2H-NbS2, nickel dopant on a niobium site, 1-in-8 replacement by r²SCAN+D3(BJ) -> lattice constant a 3.310 Å, lattice constant c 11.95 Å, mean distance from the doped site to its 6 nearest neighbours 2.418 Å, change in volume per atom -1.359 %
Fe4Co4PtNi (No. 99) by r²SCAN -> lattice constant a 2.844 Å, lattice constant c 14.52 Å
Cr23C6 (No. 225) by vdW-DF-cx -> lattice constant a 10.454 Å; vs lab value: a = 10.659 Å (complex fcc)
GaAlS2Se (No. 8) by r²SCAN -> lattice constant a 12.43 Å, lattice constant b 3.753 Å, lattice constant c 5.477 Å
Ba6Mg15Mn8 (No. 225) by PBE -> lattice constant a 14.62 Å
Y3CuGeS7 (No. 173), selenium dopant on a sulfur site (site 2 of 3), 1-in-28 replacement by HSE06 -> lattice constant a 9.835 Å, lattice constant c 5.867 Å, mean distance from the doped site to its nearest neighbour 2.339 Å, change in volume per atom 0.633 %
SnGe5 (No. 11), silicon dopant on a tin site, 1-in-8 replacement by r²SCAN -> lattice constant a 7.119 Å, lattice constant b 4.102 Å, lattice constant c 10.05 Å, mean distance from the doped site to its 4 nearest neighbours 2.429 Å, change in volume per atom -1.330 %
Hf6PtAl2 (No. 189) by r²SCAN -> lattice constant a 7.917 Å, lattice constant c 3.338 Å, density 12.10 g/cm³, mean distance to the nearest neighbour 2.830 Å; vs lab value: a = 7.905, c = 3.344 Å (polycrystal, X-ray powder diffraction)
BiNbO4 (No. 36) by r²SCAN -> lattice constant a 3.915 Å, lattice constant b 15.10 Å, lattice constant c 5.645 Å, density 7.282 g/cm³, mean distance to the nearest neighbour 2.014 Å, shortest distance from Bi to its first shell of neighbours 2.261 Å; vs lab value: BiNbO4 (phase not stated): density = 7.297 g/cm³ (from XRD lattice parameters)
Ta2Nb2VN5 (No. 156) by r²SCAN -> lattice constant a 2.912 Å, lattice constant c 14.16 Å, density 10.68 g/cm³, mean distance to the nearest neighbour 2.186 Å
ScPtPdZn (No. 119) by r²SCAN -> lattice constant a 4.129 Å, lattice constant c 7.360 Å, density 10.90 g/cm³, mean distance to the nearest neighbour 2.766 Å, mean distance from Zn to its 12 nearest neighbours 2.817 Å
zircon-type HoVO4 by r²SCAN+D3 -> lattice constant a 7.069 Å, lattice constant c 6.239 Å; vs lab value: a = 7.123, c = 6.289 Å (zircon, powder XRD)
LaAlF6 (No. 225) by HSE06 -> lattice constant a 8.279 Å, density 3.276 g/cm³, mean distance to the nearest neighbour 1.875 Å, shortest distance from F to its first shell of neighbours 1.810 Å, longest distance from F to its first shell of neighbours 1.810 Å
La2IrIn8 (No. 65), hafnium dopant on a lanthanum site, 1-in-6 replacement by r²SCAN -> lattice constant a 6.630 Å, lattice constant b 6.667 Å, lattice constant c 12.27 Å, mean distance from the doped site to its 13 nearest neighbours 3.264 Å, change in volume per atom -2.320 %
ordered Mg0.25Cd0.25Zn0.25Hg0.25Te (No. 25), under uniaxial strain of -2% in the [010] direction by r²SCAN -> lattice constant a 4.530 Å, lattice constant b 4.452 Å, lattice constant c 13.06 Å, density 5.754 g/cm³, mean distance to the nearest neighbour 2.754 Å, shortest distance from Te to its first shell of neighbours 2.676 Å
TiWRu3Co3 (P-4m2), Hf substituting for Ti, 1 in 4 by r²SCAN -> lattice constant a 3.719 Å, lattice constant c 7.417 Å, mean distance from the doped site to its 12 nearest neighbours 2.710 Å, change in volume per atom 1.158 %
ordered SnGe0.5Si1.5N4 (No. 12), aluminum dopant on a silicon site (6-fold site), 1-in-6 replacement by r²SCAN -> lattice constant a 10.16 Å, lattice constant b 5.894 Å, lattice constant c 5.870 Å, mean distance from the doped site to its 6 nearest neighbours 2.049 Å, change in volume per atom 0.896 %
BaYAg4 (No. 12) by r²SCAN -> lattice constant a 9.153 Å, density 7.076 g/cm³, mean distance to the nearest neighbour 2.933 Å, mean distance from Ag to its 3 nearest neighbours 2.790 Å
KScSe2 (No. 164) by r²SCAN -> lattice constant a 3.976 Å, lattice constant c 7.731 Å, density 3.797 g/cm³, mean distance to the nearest neighbour 2.882 Å
Sc3RuPt2 (No. 12) by r²SCAN -> lattice constant a 8.128 Å, lattice constant b 4.493 Å, lattice constant c 5.629 Å, density 10.13 g/cm³, mean distance to the nearest neighbour 2.774 Å, mean distance from Ru to its 8 nearest neighbours 2.807 Å
ordered Cd0.25Zn0.75S0.5Se0.5 (No. 6), aluminum dopant on a zinc site (site 2 of 3), 1-in-12 replacement by r²SCAN -> lattice constant a 6.571 Å, lattice constant b 3.998 Å, lattice constant c 6.974 Å, mean distance from the doped site to its 4 nearest neighbours 2.392 Å, change in volume per atom 1.660 %
B1 LaS by optB88-vdW -> lattice constant a 5.880 Å; vs lab value: a = 5.855 Å
Y5In (No. 123) by r²SCAN -> lattice constant a 3.614 Å, lattice constant c 14.36 Å, density 4.954 g/cm³, mean distance to the nearest neighbour 3.441 Å, mean distance from In to its 8 nearest neighbours 3.271 Å
YRuPd (No. 74) by PBEsol -> lattice constant a 5.023 Å, lattice constant b 5.343 Å, lattice constant c 7.891 Å, density 9.296 g/cm³, mean distance to the nearest neighbour 2.727 Å, mean distance from Y to its 16 nearest neighbours 3.153 Å
rock salt YS (No. 225), chlorine dopant on a sulfur site, 1-in-16 replacement by r²SCAN -> lattice constant a 5.530 Å, mean distance from the doped site to its 6 nearest neighbours 2.904 Å, change in volume per atom 0.286 %
TiS2 (No. 87) by r²SCAN -> lattice constant a 12.57 Å, lattice constant c 3.425 Å, density 2.749 g/cm³, mean distance to the nearest neighbour 2.369 Å; vs lab value: TiS2 (P-3m1): density = 3.22 g/cm³ (approximate)
Ta3Mo3Pt2 (No. 155) by PBEsol -> lattice constant a 7.127 Å, lattice constant c 8.771 Å, density 15.76 g/cm³, mean distance to the nearest neighbour 2.591 Å
Cu3AlS4 (No. 121), under uniaxial strain of +1.5% in the [001] direction by r²SCAN -> lattice constant a 5.175 Å, lattice constant c 10.72 Å, density 4.002 g/cm³, mean distance to the nearest neighbour 2.266 Å, shortest distance from Al to its first shell of neighbours 2.268 Å, longest distance from Al to its first shell of neighbours 2.268 Å
ordered Cd0.4Hg0.2Zn0.4Te (No. 160), R3m chemical order, 20% hetero-pairs by r²SCAN -> lattice constant a 4.512 Å, lattice constant c 55.47 Å, density 6.082 g/cm³, mean distance to the nearest neighbour 2.735 Å
WZ InP, under biaxial strain of -1.6% in the (11-20) plane by r²SCAN -> lattice constant a 4.131 Å, lattice constant c 6.734 Å, density 4.797 g/cm³, mean distance to the nearest neighbour 2.534 Å, shortest distance from P to its first shell of neighbours 2.534 Å, longest distance from P to its first shell of neighbours 2.545 Å; vs lab value: InP (P63mc): a = 4.142, c = 6.801 Å (nanostructure, X-ray diffraction); unstrained InP (F-43m): density = 4.787 g/cm³ (300 K)
Mg7CuSi4 (No. 8), mid pair by r²SCAN -> lattice constant a 13.75 Å, lattice constant b 8.273 Å, lattice constant c 10.68 Å, shortest distance between the two Cu atoms 2.553 Å
ordered MoSe1.6Te0.4 (No. 8) by r²SCAN+D3(BJ) -> lattice constant a 13.47 Å, lattice constant b 3.351 Å, lattice constant c 15.10 Å, density 7.012 g/cm³, mean distance to the nearest neighbour 2.547 Å, β of the conventional cell 108.2 °